DFT results

PET-OMat-S (machine-learned potential) run on beryllium tin zinc selenide (BeSnZnSe3) [P3m1] (remark: doubtful: it relaxed to a cell whose proportions differ from the given one's by over 8%; without LO-TO splitting) finished: maximum zone-center phonon frequency (no LO-TO splitting) = 498 cm⁻¹
r2SCAN run on V-Cr compound V7Cr6 [R-3m], under biaxial strain of +3% in the (0001) plane (remark: doubtful: the average over energy may be far from the value at the Fermi level itself, and can even change the other way) finished: DOS within ~0.4 eV of EF = 0.936 states/eV per atom
PBEsol+DMFT run on Ir3RuCu2 [P4mm], on the lattice of Ir3NiCu2 finished: largest long-lived d-shell local moment in the paramagnetic state = 0.094 Bohr magnetons, largest instantaneous d-shell moment m_inst = 1.570 Bohr magnetons, quasiparticle mass enhancement 1/Z = 1.040
r2SCAN run on In-Al compound In7Al [Fm-3m] finished: formation energy from the elements = 0.07 eV atom⁻¹
r2SCAN run on barium calcium boride (Ba2CaB18) [P4/mmm] finished: bulk elastic modulus = 152 GPa
HSEsol run on barium lanthanum titanium oxide (BaLa4Ti4O15) [P3c1] finished: formation energy from the elements = -3.54 eV atom⁻¹
r2SCAN run on titanium nickel ruthenium antimonide (Ti2NiRuSb2) [I-42d] finished: electron Fröhlich coupling constant = 0.332, electron polaron binding energy = 12 meV, effective mass of the electron polaron = 1.1 mₑ, Fröhlich α (holes) = 0.289, binding energy of the hole polaron = 10 meV, polaron effective mass mp* (holes) = 0.82 mₑ
r2SCAN run on YNi5Al7 [Imm2] finished: mean Bader charge on yttrium atoms = 1.57 e, mean Bader charge on nickel atoms = -1.88 e, mean Bader charge on aluminum atoms = 1.12 e
r2SCAN+rVV10 run on ThSiTe [I4/mmm] finished: stiffness matrix element C11 = 144 GPa, stiffness matrix element C12 = 46.9 GPa, stiffness matrix element C13 = 62.3 GPa, stiffness matrix element C33 = 103 GPa, stiffness matrix element C44 = 57.8 GPa, stiffness matrix element C66 = 65.4 GPa
r2SCAN run on francium aluminum fluoride (Fr3AlF6) [Fm-3m] finished: formation energy from the elements = -3.35 eV atom⁻¹
r2SCAN + SOC run on lead zirconium oxide (PbZr3O8) [I-42m], valence-band holes finished: Seebeck coefficient at 300 K and a carrier concentration of 1e+18 cm⁻³ = 735 uV/K, Seebeck coefficient at 300 K and a carrier concentration of 1e+19 cm⁻³ = 537 uV/K, Seebeck coefficient at 300 K and a carrier concentration of 1e+20 cm⁻³ = 344 uV/K, Seebeck coefficient at 300 K and a carrier concentration of 1e+21 cm⁻³ = 181 uV/K
r2SCAN+rVV10 run on cesium sodium tin bromide (CsNaSnBr6) [P312] finished: Cs 5p orbital occupancy per atom = 6.0, band center ε_5p − E_VBM of occupied Cs states = -6.50 eV, Sn 5s orbital occupancy per atom = 1.2, band center ε_5s − E_VBM of occupied Sn states = -7.09 eV, Sn 5p orbital occupancy per atom = 1.9, Br 4p orbital occupancy per atom = 5.5
r2SCAN+rVV10 with HSE06 band edges run on La2GeI2 [R-3m], interstitial H, in the growth that favours it most (remark: further charges may be stable) finished: formation energy E_f of the defect with charge +1 for a Fermi level at the top of the valence band = 0.03 eV, formation energy E_f of the defect with charge -1 for a Fermi level at the top of the valence band = 1.22 eV
optPBE-vdW run on Fe-Co-Pt compound FeCo2Pt3 [Cm] (remark: doubtful: it includes the strain energy of another functional's geometry) finished: formation energy from the elements = -0.01 eV atom⁻¹
r2SCAN run on LiGd4AuO8 [Cmmm] finished: conduction-band effective mass = 1.40 mₑ
r2SCAN run on barium copper scandium oxide (Ba4Cu3ScO9) [Pm-3n] finished: root-mean-square displacement of Ba along one axis at 0 K = 0.034 angstrom, root-mean-square displacement of Cu along one axis at 0 K = 0.038 angstrom, root-mean-square displacement of Sc along one axis at 0 K = 0.040 angstrom, root-mean-square displacement of O along one axis at 0 K = 0.060 angstrom
r2SCAN+rVV10 run on Bi(TeO3)I [P21/c] finished: G = 16.1 GPa, E = 40.7 GPa, lateral contraction ratio ν = 0.27, mass density = 6.81 g/cm³, inverse volume compressibility = 27.9 GPa, universal anisotropy = 2.2
r2SCAN+rVV10 shifted to the HSE06 gap run on K2BaCdBiSb [Pmc21] finished: refractive index for 589 nm light polarised parallel to the a-axis = 4.20, b-axis refractive index at 589 nm = 3.81, nc(589 nm) = 3.69
r2SCAN+rVV10 run on film of Ba2HfS4(110) on La2Zr2O7(110) finished: ideal work of separation = 0.77 J m-2, shortest interatomic distance across the interface = 1.94 angstrom, interface dipole = 1.27 eV
PBEsol + SOC run on half-Heusler MgNiSb finished: TCR at 300 K = 0.37 % per K, volume resistivity at 77 K = 1.2 μΩ cm, 8 nm wire resistivity at 300 K along the best of three axes = 19 μΩ cm, current-weighted electron mean free path at 300 K = 13 nm, τ_Drude (300 K) = 17 fs, electronic heat conductivity λe at 300 K by the Wiedemann–Franz–Lorenz law = 86 W/(m·K)
r2SCAN run on strontium holmium copper sulfide (SrHoCuS3) [Cmcm] (remark: 4f levels left out) finished: calculated band gap Eg = 1.54 eV
r2SCAN+rVV10 run on Al3Te3I [Pnma] finished: volume per atom = 33.0 Å³ per atom; vs expt.: volume 32.67 Å³/atom (diffraction)
r2SCAN run on YNiC2 [Amm2] finished: volume per atom = 12.1 Å³ per atom
a learned potential, on slabs that it relaxed and DFT didn't run on KSc2B2O2 [R-3m] finished: mean surface energy γ of the equilibrium morphology (slabs relaxed by ML force field, not by DFT) = 1.00 J m-2, relative area of the predominant {hkl} family on the equilibrium crystal shape (ECS), from MLIP-optimized slabs without DFT reoptimization = 46 %, equilibrium morphology flatness from MLFF-optimised slabs without DFT re-optimisation = 2.29, equilibrium crystal shape (ECS) elongation from MLFF-relaxed slabs without DFT relaxation = 1, Wulff shape sphericity (MLIP-relaxed slabs, no DFT relaxation) = 0.78